Researchers measured U3Ga5 (Cmcm, Z = 4, diffraction) and found that its volume of the unit cell is 668.1 Å³.
When U3Tl2I4O20 (P-1, 29 atoms per cell, diffraction) is measured, the volume of the unit cell is 486.7 Å³.
When BaF2 (fluorite type, Fm-3m, Z = 4) is measured, the volume of the unit cell is 236.8 Å³.
When GaSb (zincblende, F-43m, Z = 4, 298 K) is measured, the volume of the unit cell is 226.5 Å³.
When Ca3Si2As4 (P21/c, Z = 4, diffraction) is measured, the volume of the unit cell is 861 Å³.
When Pr3Ru4Ge13 (Pr3Rh4Sn13 type, Pm-3n, Z = 2) is measured, the volume of the unit cell is 745.9 Å³.
Researchers measured Na5FeO4 (Pbca, Z = 8, diffraction) and found that its volume of the unit cell is 1116 Å³.
When FeCo (simple cubic, Pm-3m, 2 atoms per cell) is measured, the volume of the unit cell is 23.16 Å³.
When ZrS2 (hexagonal, P-3m1, Z = 1, single crystal) is measured, the volume of the unit cell is 67.74 Å³.
When NaIn (cubic, Fd-3m, 16 atoms per cell) is measured, the volume of the unit cell is 391.4 Å³.
When EuTe (Fm-3m, 8 atoms per cell) is measured, the volume of the unit cell is 287.2 Å³.
When MgFe2O4 (spinel, Fd-3m, 56 atoms per cell, X-ray powder diffraction) is measured, the volume of the unit cell is 592.1 Å³.
Researchers measured RbLi7Ge8 (P63mc, Z = 4, diffraction) and found that its volume of the unit cell is 1379 Å³.
When BaHoFe2O5 (Pmma, Z = 2, diffraction) is measured, the volume of the unit cell is 231.7 Å³.
Researchers measured Fe2TiAl (L2_1, Fm-3m, Z = 4) and found that its volume of the unit cell is 203.2 Å³.
Researchers measured Fe2P (P-62m, Z = 3) and found that its volume of the unit cell is 103.3 Å³.
When MgPd3 (I4/mmm, 16 atoms per cell, powder X-ray diffraction) is measured, the volume of the unit cell is 240.8 Å³.
When LaC2 (I4/mmm, 6 atoms per cell) is measured, the volume of the unit cell is 102.1 Å³.
When Cs2TiBr6 (Fm-3m, 36 atoms per cell, powder XRD) is measured, the volume of the unit cell is 1222 Å³.
When Na3Ca3AlAs4 (hexagonal, P63mc, 22 atoms per cell) is measured, the volume of the unit cell is 551.6 Å³.
Researchers measured Eu2RuH6 (Sr2RuH6 type, Fm-3m, Z = 4, X-ray powder diffraction) and found that its volume of the unit cell is 433.1 Å³.
When NiS2 (pyrite, Pa-3, 12 atoms per cell, single crystal, powder x-ray diffraction) is measured, the volume of the unit cell is 184.2 Å³.
When C6H7NBr2 (P21/c, Z = 4, 133 K, diffraction) is measured, the volume of the unit cell is 788.5 Å³.
Researchers measured C (graphite, P63/mmc, 4 atoms per cell, 293 K) and found that its volume of the unit cell is 35.06 Å³.